ordered Cd0.5Mg0.5S (#156); DFT-PBEsol; volume per atom 23.7 Å³ per atom
Li2ZnHfO4 (#82); hybrid DFT (HSE06); computed direct gap E_g^dir 5.59 eV; density 5.57 g/cm³; formation energy with respect to competing phases 119 meV/atom
Zn3CdSe4 (P-43m); DFT-PBE; computed E_gap 0.93 eV [lab value: Zn3CdSe4 (alloy, F-43m): band gap 2.46 eV (film, 15 K, photoluminescence)]
MnVI6 (Fdd2); r²SCAN+rVV10; net magnetization 0.75 μB per atom
CsRuOBr4 (P42/mmc); DFT (r2SCAN); density 3.24 g/cm³; cohesive energy E_c 3.11 eV atom⁻¹; total DOS at the Fermi energy 0.61 per eV per atom
Ta3AlC (#221); SevenNet-l3i5 (machine-learned potential); longitudinal wave speed c_L in a polycrystal 5.257 km s⁻¹; transverse elastic wave velocity in the polycrystal 2.433 km s⁻¹; θ_D from elastic constants 327.3 K
Mg3Sn2SiN6 (P31m); PBE+D3; mixing energy relative to MgSnN2 and MgSiN2 in the P3m1 structure -35.09 meV/atom
LaCo2B2 (I4/mmm), +3% uniaxial strain along [001]; DFT-PBEsol; volume per atom 13.0 Å³ per atom
BaCaCoN2 (#12); r²SCAN linear response, Monte Carlo; Néel point calculated by the linear-response method 33 K
BaLaYMgPo5 (#36); hybrid DFT (HSE06); computed E_gap 1.14 eV
ordered Zn0.75Cd0.25Cl2 (#166), two-dimensional structure, 2 monolayers; r²SCAN+D3(BJ); cleavage energy 0.22 J/m2
BaLaSi4 (I-4m2); DFT (LDA); density 4.85 g/cm³; total DOS at the Fermi energy 0.41 per eV per atom
PdAuGaSb (#156); PET-OMAD-S (machine-learned potential); lowest zone-centre optic mode frequency (negative when imaginary) 65.73 1/cm
BaCaGe (Pnma); hybrid DFT (HSE06); computed E_gap 0.64 eV
ScCoAl4Si (#123); DFT-PBEsol; volume per atom 15.3 Å³ per atom
ThNb2Si2C (#123); DFT-PBE; density 7.78 g/cm³; formation energy with respect to competing phases 38 meV/atom; cohesive energy E_c 6.83 eV atom⁻¹; total DOS at the Fermi energy 0.56 per eV per atom